DFT results

| Crystal | Symmetry | Functional | Result | observed |
|---|---|---|---|---|
| L12 Pd₃Fe | - | WC | magnetic moment per atom 1.07 μB per atom | saturation moment per atom 1.1 μB (magnetic induction) |
| tetragonal ordered LiMg₀.₅Cd₀.₅As | P4̄m2 | LDA | volume per atom 19.1 Å³ per atom | - |
| tetragonal intermetallic ScIr₄Zn₈ | I4/mmm | r2SCAN | imaginary part of the interband dielectric function at 3 eV 11; imaginary part of the interband dielectric function at 5 eV 6.7 | - |
| V4O7 | P-1 | r2SCAN+U | C11 341 GPa; C12 149 GPa; C13 168 GPa; C22 349 GPa; C23 145 GPa; C33 343 GPa | - |